Simulation summary

We ran r2SCAN+U on monoclinic TiCoBa₂O₆ in No. 12 and found that its electron effective mass me* along the b direction is 20 mₑ and its me* (5° from a*) is 46 mₑ.
We ran HSE06 hybrid DFT on CsLa2AgHgTe5 in P21/c and found that its calculated band gap is 1.52 eV.
We ran r2SCAN meta-GGA on the (10-10) surface of Y10NiAl3 in P63/mmc (ending in half a plane of Y over Y) and found that its γ_surf is 1.12 J/m2.
When holes in Tl2C2O4 in P21/c is calculated with HSE06 with spin–orbit coupling, the Seebeck coefficient at 600 K and a carrier concentration of 1e+18 cm⁻³ is 720 μV/K, the Seebeck coefficient at 600 K and a carrier concentration of 1e+19 cm⁻³ is 522 μV/K, the Seebeck coefficient at 600 K and a carrier concentration of 1e+20 cm⁻³ is 327 μV/K and the Seebeck coefficient at 600 K and a carrier concentration of 1e+21 cm⁻³ is 150 μV/K.
When tetragonal GaBP₂ in No. 115 (uniaxial strain ε = -1% along [001]) is calculated with GGA-PBEsol, the lowest zone-centre optic mode frequency (negative when imaginary) is 160.8 1/cm, the direction-averaged lattice contribution to the thermal conductivity at 300 K is 80.64 W/m·K, the κph(300 K) perpendicular to the c axis is 89.26 W/m·K, the κph ∥ c at 300 K is 63.40 W/m·K and the average κL at 300 K (isotopically pure) is 88.24 W/m·K.
We ran r2SCAN meta-GGA on Sc6Zr3In in P21/m and found that its formation energy per atom is -0.09 eV/atom.
We ran r2SCAN+U on orthorhombic potassium barium hexanitrocuprate(II) in No. 69 and found that its energy separation between the spin-up and spin-down valence band maxima is 0.18 eV and its spin splitting between the conduction band edges is 0.75 eV.
When rhombohedral lead metastannate in No. 148 (pressurized to 10 GPa) is calculated with vdW-DF2 (remark: doubtful: it relaxed to a cell whose proportions differ from the given one's by over 8%), the volume per atom is 15.3 Å^3/atom. Measurements on PbSnO3 (Fd-3m) at ambient pressure find a volume of 15.39 Å³/atom (diffraction).
When tetragonal Hf₂ScSi₂ in No. 127 is calculated with r2SCAN meta-GGA, the total spin moment (SOC included) is 0.44 μB per formula unit.
When orthorhombic Fe₂CaSi₃ in No. 63 is calculated with r2SCAN meta-GGA, the calculated band gap is 0.00 eV.
When antisite Sn on the Se sublattice (Sn_Se) in α-tin selenide in No. 62 (growth conditions giving the lowest defect formation energy) is calculated with r2SCAN+rVV10 with HSE06 band edges (remark: further charges may be stable), the formation energy in the -2 charge state with the Fermi level at the valence band maximum is 2.88 eV.
When hexagonal Ni₇B₃ in No. 186 is calculated with r2SCAN meta-GGA, the bulk modulus B0 is 244 GPa.
We ran r2SCAN meta-GGA on hexagonal Pd₂Mg₃Sr in No. 191 and found that its plasma frequency ωp is 5.45 eV, its √⟨v_F²⟩ is 7.87 ×10⁵ m/s, its ρ0λ product is 13.9 ×10⁻¹⁶ Ω m², its min. plasma freq. is 4.68 eV, its maximum plasma energy ħω_p is 6.73 eV and its resistivity scaling figure of merit ρλ for the best axis is 10.3 ×10⁻¹⁶ Ω m².
We ran r2SCAN shifted to the HSE06 gap with spin–orbit coupling on tetragonal Bi₂Ni₂TiMg in No. 122 and found that its calculated onset–gap separation (E_onset − E_gap) is 0.27 eV, its direct optical absorption onset E_onset at 10 μm⁻¹ is 0.91 eV, its optical absorption coefficient for vertical transitions at a wavelength of 589 nm is 52 per μm and its ideal solar cell efficiency η (thickness L = 0.5 μm, direct absorption) is 10.4 %.
We ran rVV10 on monoclinic zinc tungstate and found that its second-order elastic constant C33 is 269 GPa, its second-order elastic constant C44 is 62.9 GPa and its second-order elastic constant C66 is 23.5 GPa.
We ran r2SCAN meta-GGA on cubic gold(I) sulfide in No. 224 (T = 300 K) and found that its median free path of the heat carriers is 6.6 nm, its κ-weighted median phonon speed is 1.3 km/s and its median heat-carrier lifetime is 4.6 ps.
We ran r2SCAN meta-GGA on orthorhombic Co₃Fe₅ in No. 65 and found that its L* value is 77, its color coordinate a* is 2, its b* value is 0.00 and its CIELAB chroma is 2.
We ran PBE0 on monoclinic BiBa₆B₃S₁₂ in No. 14 and found that its cell parameter a is 12.999 Å, its lattice constant b is 21.177 Å, its c-axis length is 8.503 Å and its β angle is 102.04 deg.
When a W monovacancy (V_W) in orthorhombic WSr₃N₄ in No. 31 (growth conditions giving the lowest defect formation energy) is calculated with r2SCAN with HSE06 band edges, the formation energy in the +4 charge state with the Fermi level at the valence band maximum is 1.15 eV, the formation energy in the +3 charge state with the Fermi level at the valence band maximum is 0.91 eV, the formation energy in the +1 charge state with the Fermi level at the valence band maximum is 2.71 eV, the formation energy in the 0 charge state with the Fermi level at the valence band maximum is 4.41 eV and the formation energy in the -1 charge state with the Fermi level at the valence band maximum is 6.79 eV.
We ran r2SCAN+rVV10 on monoclinic Rb₂GeOSeS in No. 12 and found that its calculated band gap is 2.91 eV.
We ran HSE03 on B1 zinc selenide (biaxial ε∥ = +2%, (001) plane) and found that its calculated band gap is 0.00 eV. Experimentally, ZnSe (F-43m) has a band gap of 2.7 eV (p-type).
We ran r2SCAN+rVV10 on cubic ScLiK₂Br₆ in No. 225 and found that its volume per atom is 29.4 Å^3/atom.
When triclinic Bi₆Se₄S₂Te₃ in No. 2 is calculated with r2SCAN+D3(BJ), the average electron effective mass is 0.17 mₑ.
When scheelite-type neodymium arsenate is calculated with r2SCAN meta-GGA, the one-dimensional r.m.s. amplitude of vibration of neodymium atoms at 298 K is 0.065 Å, the one-dimensional r.m.s. amplitude of vibration of arsenic atoms at 298 K is 0.060 Å and the one-dimensional r.m.s. amplitude of vibration of oxygen atoms at 298 K is 0.083 Å.